Calculated properties

Within DFT (PBEsol), tetragonal Ga2PSb (P-4m2) is found to have an entropy at 298.15 K of 131.40 J/(mol K).

δ′-niobium nitride (P6_3/mmc) was studied in PBEsol with the coupling to phonons, where its linear specific heat coefficient equals 1.11 mJ/(mol K²). In the lab, NbN (phase not stated) shows a Sommerfeld coefficient of 2.6 mJ/(mol K²) (low-temperature specific heat).

Within PBEsol, quasi-harmonic to first order, at constant pressure, with the electrons' part, if any, CaPt4Ge12 (Im-3) is found to have a molar heat capacity C_p at room temperature using the PBEsol functional of 416 J/(mol K).

Mg3ZnF8 (Immm) was studied in DFT (PBEsol), where its orientationally averaged electronic relative permittivity ε_r,∞ equals 2.125, its average linear CTE at room temperature equals 9.549 ppm/K, its thermodynamic Grüneisen parameter γ_th at room temperature equals 0.958, its constant-pressure heat capacity at room temperature equals 249.6 J/(mol K), its entropy at 298.15 K equals 245.8 J/(mol K) and its long-wavelength index of refraction (isotropic average) equals 1.458.

tetragonal LaAu2Si2 (I4/mmm) (element: Au) was studied in r²SCAN, harmonic, where its first phonon band gap edge ratio from r2SCAN (upper/lower, 1 when there is no gap) equals 1.09, its r2SCAN ZPE equals 29.0 meV per atom, its vibrational contribution to the entropy at 298 K using the r²SCAN functional equals 193.5 J/(mol K), its average vibrational frequency of Au (r2SCAN) equals 69 cm^-1, its Au-sublattice mean force constant at the r2SCAN level equals 70 N/m and its square root of the one-axis MSD of gold atoms at 0 K calculated with the r²SCAN functional equals 0.0372 Å.

calcite LuBO3 (R-3c) was studied in PET-OMAD-S (machine-learned potential), where its lowest zone-centre optic mode frequency (negative when imaginary) equals 86.94 cm^-1, its average linear CTE at room temperature equals 10.48 ppm/K, its thermodynamic Grüneisen parameter γ_th at room temperature equals 1.346, its constant-pressure heat capacity at room temperature equals 88.35 J/(mol K) and its entropy at 298.15 K equals 110.10 J/(mol K). Experiment gives it a linear thermal expansion coefficient of -0.33 10⁻⁶/K (in the basal plane, 293 K, high-temperature powder XRD).

Within DFT (PBEsol), PbFCl-type BaFCl is found to have an entropy at 298.15 K of 106.95 J/(mol K).

NbIr3 (Pm-3m) was studied in DFT (PBEsol), where its lowest zone-centre optic mode frequency (negative when imaginary) equals 141.0 cm^-1, its average linear CTE at room temperature equals 5.963 ppm/K, its thermodynamic Grüneisen parameter γ_th at room temperature equals 2.278, its constant-pressure heat capacity at room temperature equals 97.08 J/(mol K) and its entropy at 298.15 K equals 132.08 J/(mol K).